Crystal; Theory; Volume [Å³/atom]; experimental value
half-Heusler MgAgSb; LDA; 22; MgAgSb (I-4c2): volume 22.27 Å³/atom (diffraction)